Tables give the atomic electron affinity of copper as 1.24 eV.

Zinc has no positive atomic electron affinity: its atomic anion is unbound.

For gallium, the atomic electron affinity is 0.30 eV.

The element germanium has an atomic electron affinity of 1.23 eV.

For arsenic, the atomic electron affinity is 0.80 eV.

The atomic electron affinity of selenium is 2.02 eV.

The atomic electron affinity of bromine is 3.36 eV.

What is the atomic electron affinity of krypton? It is zero or negative, since the atom doesn't bind an extra electron.

The atomic electron affinity of the rubidium atom is 0.49 eV.

The atomic electron affinity of strontium is 0.052 eV.